Simulation summary

AgHfF6 (space group C2/m, No. 12)
functional: DFT (r2SCAN)
E_f: -3.0 eV atom⁻¹

Ta2NbO8 (space group P-1)
functional: DFT (r2SCAN)
E_f: -2.8 eV atom⁻¹

demicheleite-(Br) (bismuth thiobromide)
functional: rev-vdW-DF2
E_f: -0.6 eV atom⁻¹
measured: formation enthalpy -168.2 kJ/mol (powder, 298 K, decomposition pressure measurements)

NaY2TaO6 (space group R3, No. 146)
functional: DFT (r2SCAN)
E_f: -3.4 eV atom⁻¹

Rh2Sb (space group Pnma, No. 62)
functional: r²SCAN+rVV10
E_f: -0.4 eV atom⁻¹

LaZr9O20 (space group P1, No. 1)
functional: DFT (r2SCAN)
E_f: -3.6 eV atom⁻¹

Ga5NP4 (space group I-4, No. 82)
functional: PET-OMAD-S (machine-learned potential)
E_f: -0.4 eV atom⁻¹

Cs2TlF5 (space group C2/m, No. 12)
functional: DFT (r2SCAN)
E_f: -2.6 eV atom⁻¹

SiSb (space group P-6m2, No. 187)
functional: DFT (r2SCAN)
E_f: 0.1 eV atom⁻¹

Cs8Zn3BeTi4O16 (space group P1)
functional: DFT (r2SCAN)
E_f: -2.4 eV atom⁻¹

Sc2Hf3Al (space group Cmmm, No. 65)
functional: DFT (r2SCAN)
E_f: -0.1 eV atom⁻¹

Al54Nb13W14O81 (space group P321, No. 150)
functional: DFT (r2SCAN)
E_f: -2.7 eV atom⁻¹

Sc3MgN (space group Pm-3m, No. 221)
functional: DFT (r2SCAN)
E_f: -0.9 eV atom⁻¹

Cu2PS4 (space group I-42m, No. 121)
functional: hybrid DFT (HSE06)
remark: doubtful: it relaxed to a cell whose proportions differ from the given one's by over 8%
E_f: -0.3 eV atom⁻¹

TaAu (space group P4/nmm)
functional: MS-PBEl
E_f: -0.1 eV atom⁻¹

TmPt3Si2 (space group Imma, No. 74)
functional: DFT (r2SCAN)
E_f: -0.9 eV atom⁻¹

Ca4CuGa3 (space group Pmm2, No. 25)
functional: DFT (r2SCAN)
E_f: -0.4 eV atom⁻¹

MnCoS2 (space group P-4m2, No. 115)
functional: rev-vdW-DF2
E_f: -0.6 eV atom⁻¹

AuCuIn2O2Se2 (space group P-4m2, No. 115)
functional: WC
remark: doubtful: it includes the strain energy of another functional's geometry
E_f: -0.6 eV atom⁻¹

K4La3PrSe8 (space group R-3m, No. 166)
functional: r²SCAN+rVV10
E_f: -2.1 eV atom⁻¹

PdCuAu6 (space group P4/mmm)
functional: DFT (r2SCAN)
E_f: -0.1 eV atom⁻¹

yttrium monobismuthide (space group P6_3/mmc, No. 194)
functional: r²SCAN+rVV10
E_f: -1.1 eV atom⁻¹
measured: YBi (NaCl type, Fm-3m): formation enthalpy -44 kcal/mol

K2CdZn2S4 (space group C2/m)
functional: DFT (r2SCAN)
E_f: -1.1 eV atom⁻¹

Cr4IrRh3 (space group I4/mmm, No. 139)
functional: PET-OMat-S (machine-learned potential)
E_f: -0.1 eV atom⁻¹